DFT results

the yttrium scandium hafnium nitride Y2ScHfN4 (space group P2/m, monoclinic) was studied in DFT (r2SCAN), where its G equals 155 GPa, its elastic modulus equals 371 GPa, its Poisson's ratio σ equals 0.20, its ρ_calc equals 7.36 g/cm³, its inverse volume compressibility equals 206 GPa and its elastic anisotropy (universal index) equals 0.01.

the Ni-Ir-Sn compound Ni2IrSn (space group P4/mmm, tetragonal) was studied in DFT (r2SCAN), where its G equals 97.5 GPa, its elastic modulus equals 253 GPa, its Poisson's ratio σ equals 0.30, its ρ_calc equals 13 g/cm³, its inverse volume compressibility equals 209 GPa and its elastic anisotropy (universal index) equals 0.30.

When SnTe (Fm-3m) is measured, the shear modulus is 20.8 GPa (isotropic average of measured elastic constants) and the Young's modulus is 51.2 GPa (ultrasonic pulse echo). the tin telluride SnTe (space group Cmcm, orthorhombic) was studied in r²SCAN+rVV10, where its G equals 19 GPa and its elastic modulus equals 47 GPa.

the Yb-Pt-Ga compound Yb3Pt2Ga9 (space group Immm, orthorhombic) was studied in DFT (r2SCAN), where its G equals 56.3 GPa, its elastic modulus equals 140 GPa, its Poisson's ratio σ equals 0.24, its ρ_calc equals 10.2 g/cm³, its inverse volume compressibility equals 90.2 GPa and its elastic anisotropy (universal index) equals 0.23.